When zinc-blende InP (F-43m, No. 216) (uniaxial strain ∥ [001]: +3%, transverse dimensions constant) is calculated with PBEsol, the calculated bandgap is 0.35 eV. As measured, unstrained InP (zincblende, F-43m) has a band gap of 1.42 eV.

We ran r2SCAN on BaGaSbO (Pmn21) and found that its conduction-band density of states effective mass is 0.80 m_0, its m*_e along the lightest axis is 0.13 m_0, its heaviest principal electron mass is 1.43 m_0, its splitting between the lowest and next conduction bands at the conduction band minimum is 0.37 eV, its valence-band DOS effective mass is 1.33 m_0 and its hole effective mass in the lightest direction is 0.11 m_0.

When MgHgSe2 (P-4m2) (on the lattice of MgCdSe2) is calculated with PET-MAD-S 1.6 (machine-learned potential), the bulk modulus B_0 is 50 GPa.

We ran VASP (PBE+U) on the Be impurity in Al10Ga26N36 and found that its defect level above the VBM is 0.6793 eV, its hole capture barrier is 3.91e-06 eV, its log₁₀ of the hole capture rate constant is -4.35 cm³/s and its peak temperature in deep level transient spectroscopy is 264 K.

We ran PBEsol on NbRu2Al (Fm-3m) and found that its a-axis lattice constant is 6.124 Å, its mass density is 9.312 g/cc and its average nearest-neighbor distance ⟨d_NN⟩ is 2.652 Å. Experiment gives it a = 6.15 Å (295 K, powder X-ray diffraction).

When rock-salt ClNa (Fm-3m, No. 225) is calculated with PBE, the bulk modulus B_0 is 24 GPa. Experimentally, ClNa (Fm-3m) has a bulk modulus of 24.9 GPa (halite, 298 K, adiabatic).

When Li4MgP2 (R3m) is calculated with r2SCAN, the E_f is -0.82 eV atom⁻¹.

When monoclinic AsFeS (P2_1/c, No. 14) is calculated with PBE, the mass density is 6.24 g/cc, the formation energy ΔE_cp relative to the most competing phases is -63 meV/atom and the atomisation energy per atom is 4.11 eV atom⁻¹. As measured, it has a density of 6.1 g/cm³ (arsenopyrite).

We ran r2SCAN on tetragonal NPdSr (P4/mmm, No. 123) and found that its E_f is -0.56 eV atom⁻¹.

We ran rev-vdW-DF2 on the (010) facet of monoclinic Al5N6Sc (C2/m, No. 12) (4.4 Å thick film) and found that its workfunction is 4.34 eV.

When monoclinic GePd2Pt2Si3 (Pm, No. 6) is calculated with r2SCAN (remark: doubtful: it includes the strain energy of another functional's geometry), the mixing enthalpy with respect to Pm Pt4GeSi3 and Pm Pd4GeSi3 is -10.27 meV/atom.

When monoclinic MnNaO2 (double counting: following, kelvin: 600) is calculated with PBEsol+DMFT at 600 K, paramagnetic, the E_g (DMFT, paramagnetic) is 2.5 eV, the largest long-lived local moment along one axis in paramagnetic DMFT is 3.9 μB and the maximum instantaneous local moment along a single axis (DMFT) is 3.98 μB.